Simulation summary

| compound | space group | measured | functional | phonon resistivity ρ_ph perpendicular to c at T = 300 K [μΩ cm] | c-axis resistivity due to electron-phonon scattering at 300 K [μΩ cm] | EPC constant λ | electron mean free path at 300 K [nm] |
|---|---|---|---|---|---|---|---|
| NiGe | P4/nmm | NiGe (Pnma): resistivity 13.5 μΩ cm (film, 73 nm, 295 K), resistivity 22 μΩ cm (film, 295 K) | r2SCAN | 12.76 | 7.683 | 0.236 | 13.63 |
| Al5Ir | I4/mcm | - | PBEsol | 41.55 | 43.31 | 0.337 | 6.941 |